DFT results

NaLiThN<sub>2</sub> (space group P3m1); r²SCAN; theoretical density: 6.40 g/cc; atomization energy per atom: 4.63 eV per atom
Sr<sub>2</sub>ZrSnO<sub>6</sub> (space group P4/mmm); GW (G0W0@PBE); theoretical E<sub>g</sub>^dir: 4.239 eV
YbIrAs (space group P-62m), no spin; r²SCAN; theoretical density: 13.61 g/cc; atomization energy per atom: 5.00 eV per atom; electronic density of states at the Fermi level N(E<sub>F</sub>): 0.95 per eV per atom
ordered Cs<sub>0.5</sub>Li<sub>0.5</sub>Cl (space group P4/nmm); a fit to the RPA's screening (on r²SCAN's bands); inverse screening length μ: 1.24 Å⁻¹
Ba2Si2TeO8 (space group P4bm); r²SCAN; theoretical energy band gap: 3.98 eV
Na<sub>2</sub>H<sub>2</sub>S<sub>3</sub>O<sub>10</sub>F<sub>2</sub> (space group P2<sub>1</sub>2<sub>1</sub>2); r²SCAN; ε<sub>∞</sub> (r2SCAN): 2.09
Cu<sub>2</sub>Ni<sub>2</sub>MnF<sub>10</sub> (space group P4<sub>2</sub>/mnm); HSE06; theoretical minimum direct band gap: 2.85 eV; theoretical density: 4.66 g/cc
IrTe2I (space group Pca21); r²SCAN+rVV10; theoretical density: 8.67 g/cc; decomposition energy (negative if stable): -67 meV per atom; atomization energy per atom: 3.86 eV per atom
SnSiO4 (space group I-4); RPBE; CBM effective mass: 0.62 mₑ
TiMnGe (space group P-62m); r²SCAN; maximum local moment m<sub>max</sub>: 3.37 μB; μ_0M_s: 0.66 T; magnitude of the spin polarization at the Fermi level: 23 %
HgInO<sub>2</sub> (space group P6<sub>3</sub>/mmc); r²SCAN; theoretical density: 9.012 g/cc; average nearest-neighbor distance: 2.223 Å; a: 3.292 Å; unit-cell parameter c: 13.64 Å; average Hg-site bond length (2 nearest neighbors): 2.324 Å
calcite LuBO<sub>3</sub>; SCAN; theoretical energy band gap: 5.64 eV
CsCoO<sub>2</sub> (space group Cc); r²SCAN+U; theoretical density: 5.15 g/cc; decomposition energy (negative if stable): 30 meV per atom
LiCaSb (space group Pnma); r²SCAN+rVV10; theoretical density: 3.85 g/cc; decomposition energy (negative if stable): -99 meV per atom; atomization energy per atom: 3.32 eV per atom
wurtzite BP, -3.6% biaxial strain in the (11-20) plane; GFN1-xTB (tight binding); total energy per atom referenced to zero strain: 42.67 meV per atom; average of the two in-plane principal stresses (tension taken as positive): -16.69 GPa
VNbSe4 (space group P-6m2); rev-vdW-DF2; net magnetization: 0.15 Bohr magnetons per atom
HfTaCSi (space group R3m), at 10 GPa; PET-OMAD-S (machine-learned potential); cell volume per atom: 13.7 Å³ per atom
α-MoO3 (space group Pnma); r²SCAN+rVV10; net magnetization: 0.00 Bohr magnetons per atom
LaICl<sub>2</sub> (space group P2<sub>1</sub>/m); r²SCAN+rVV10 (remark: without LO-TO splitting); top zone-centre optical mode: 239 cm⁻¹
tetragonal BiOCl; rev-vdW-DF2; net magnetization: 0.00 Bohr magnetons per atom
schafarzikite-type ZnSb<sub>2</sub>O<sub>4</sub>; r²SCAN+rVV10; cell volume per atom: 15.2 Å³ per atom [expt.: volume = 15.28 Å³/atom (diffraction)]
NiI<sub>2</sub>, 2D sheet; PBE; lowest zone-centre optic mode frequency (negative when imaginary): 71.77 cm⁻¹
CaPdCl6 (space group R3); r²SCAN+rVV10; theoretical density: 2.96 g/cc; decomposition energy (negative if stable): -10 meV per atom; atomization energy per atom: 3.24 eV per atom
LuRh<sub>5</sub>Zn<sub>4</sub> (space group Cmmm); r²SCAN; theoretical density: 11.06 g/cc; decomposition energy (negative if stable): 21 meV per atom; atomization energy per atom: 4.29 eV per atom; electronic density of states at the Fermi level N(E<sub>F</sub>): 0.42 per eV per atom